According to r2SCAN meta-GGA, Sc3IrIn2Al3 (P-62m) has a plasma frequency of 3.18 eV, a rms Fermi velocity of 5.04 ×10⁵ m/s, a resistivity times mean free path of 25.2 ×10⁻¹⁶ Ω m², a lowest plasma frequency of 3.14 eV, a highest plasma frequency of 3.20 eV and a resistivity times mean free path along best axis of 24.4 ×10⁻¹⁶ Ω m².
According to r²SCAN+rVV10, Rb3Au2TlSb2 (Pm, monoclinic) has an energy of formation of -0.4 eV per atom.
According to HSE06 hybrid DFT, ZnAlSbTe (R3m, rhombohedral) has a calculated band gap of 2.0 eV.
At the r2SCAN meta-GGA level, Li8InO6 (R-3, rhombohedral) shows an interband ε2 (3 eV) of 0.41 and an interband ε2 (5 eV) of 0.00.
According to r2SCAN meta-GGA, ruthenium-99 Mössbauer spectra of La8RuZn2 (C2/m, monoclinic) has an isomer shift against Ru metal (Ru) of 0.20 mm/s, a quadrupole coupling (Ru) of 0.96 mm/s, a field gradient Vzz (Ru) of 12.4 ×10²¹ V/m² and a field gradient's asymmetry (Ru) of 0.87.
At the HSE06 hybrid DFT level, bismuth indate (Pnma, orthorhombic) shows a volume of 14 Å³ per atom. Experiment gives BiInO3 (Pnma) a volume of 13.99 Å³/atom (diffraction).
At the r2SCAN meta-GGA level, Na3Tl3CoO8 (R-3m) shows a magnetisation of 0.058 T.
According to r2SCAN meta-GGA, Sc8Ge3SeS4 (R-3m, rhombohedral) has a reflectance (450 nm) of 37 %, a reflectance (550 nm) of 42 %, a reflectance (633 nm) of 40 % and a reflectance (650 nm) of 40 %.
According to r2SCAN meta-GGA, Ca2Os3B5 (C2) has a wavelength (dip in reflectance) of 700 nm and a reflectance (dip in reflectance) of 35 %.
At the MACE-MPA-0 (machine-learned potential) level, Ni7Au2 (P-62m, hexagonal) shows a volume of 13 Å³ per atom.
At the r²SCAN+rVV10 level, WMoSe2S2 (P-6m2, hexagonal) (temperature: 300) shows a lattice thermal conductivity along c at 300 K by the Boltzmann equation in r2SCAN of 2.45 W/(m K).
According to DFT-LDA, RbKLi2Se2 (P4mm, tetragonal) ((110)-plane biaxial strain: -1.5%) has a volume of 23 Å³ per atom.
According to r2SCAN meta-GGA, Lu6Si4O17 (P2/c, monoclinic) has an electron mass (at 2° from c) of 0.48 m_e, an electron mass (at 2° from the normal to the bc plane) of 0.51 m_e and an electron mass (along b) of 0.52 m_e.
According to HSE06 hybrid DFT, KMgBi (P4/nmm) (at 2 GPa) has a calculated smallest direct gap of 1.237 eV. Experiment gives KMgBi (P4/nmm) at ambient pressure a band gap of 0.02 eV (single crystal, 5.2 K, scanning tunnelling spectroscopy).
According to Boltzmann equation in r²SCAN, with Cd's mass set to 200.6, Cd3BeTe4 (P-43m, cubic) (temperature: 300, mass of: Cd, mass: 200.6) has a share of the lattice thermal conductivity that is tunnelling between modes at 300 K by the Boltzmann equation in r2SCAN, with one element's mass changed of 2.29 %, a share of the heat-carrying phonons' scattering that is by four-phonon collisions at 300 K by the Boltzmann equation in r2SCAN, with one element's mass changed of 20.2 %, a free path beyond which half of the heat is carried at 300 K by the Boltzmann equation in r2SCAN, with one element's mass changed of 78.2 nm, a lattice thermal conductivity along a at 300 K by the Boltzmann equation in r2SCAN, with one element's mass changed of 3.61 W/(m K), a lattice thermal conductivity along b at 300 K by the Boltzmann equation in r2SCAN, with one element's mass changed of 3.61 W/(m K) and a lattice thermal conductivity along c at 300 K by the Boltzmann equation in r2SCAN, with one element's mass changed of 3.61 W/(m K).
At the r2SCAN meta-GGA level, U3Fe2Ge7 (Cmmm) shows a plasma frequency of 2.52 eV, a rms Fermi velocity of 2.76 ×10⁵ m/s, a resistivity times mean free path of 26.4 ×10⁻¹⁶ Ω m², a lowest plasma frequency of 1.55 eV, a highest plasma frequency of 2.92 eV and a resistivity times mean free path along best axis of 20.1 ×10⁻¹⁶ Ω m².